compound  symmetry  method  result  expt.
PbAg4SI4  P3m1, #156  DFT-r2SCAN  density ρ 5.89 g cm⁻³; ΔE vs. competing phases 42 meV per atom; cohesive energy per atom 2.57 eV per atom  -
SrSi  Cmcm  DFT-PBEsol  average volume per atom 27 Å³ per atom  volume 27.64 Å³/atom (diffraction)
NaCu(SO4)F  C2/c  DFT-r2SCAN  average volume per atom 12 Å³ per atom  -
Nb2N  Pnnm  DFT-r2SCAN  electrical resistivity of a square nanowire 8 nm wide at 300 K (r2SCAN) 26.9 micro-ohm cm  -